[r2SCAN] tetragonal AlMgNi2 (P4/mmm), under uniaxial strain of +0.75% in the [110] direction: volume = 12.8 Å³ per atom
[r2SCAN] monoclinic C5MgTh8 (C2/m): volume = 23.3 Å³ per atom
[HSEsol] Mg8Zn8Si16BiAs31 (P1): volume = 22.3 Å³ per atom
[r2SCAN] cubic O6ScY3 (Ia-3): volume = 14.1 Å³ per atom
[MS1] monoclinic Se2Y (C2/m): volume = 27.0 Å³ per atom
[r2SCAN+D3(BJ)] monoclinic GeN4Si3 (Pm): volume = 12.8 Å³ per atom
[CHGNet 0.3.0 (machine-learned potential)] chalcopyrite CuInTe2: volume = 31.2 Å³ per atom; vs measured: volume 29.33 Å³/atom (diffraction)
[r2SCAN] MgPd2Zn3 (C2/m): volume = 14.7 Å³ per atom
[r2SCAN] orthorhombic Pb2STe (Pmc21) (remark: doubtful: it relaxed to a cell whose proportions differ from the given one's by over 8%): volume = 37.7 Å³ per atom
[PBEsol] rhombohedral AgSScSe (R-3m): volume = 20.3 Å³ per atom
[MACE-MPA-0 (machine-learned potential)] tetragonal Ge2HfV2Zr (I4mm): volume = 16.9 Å³ per atom
[r2SCAN+rVV10] tetragonal CaGeNSr2 (P4/mmm): volume = 25.3 Å³ per atom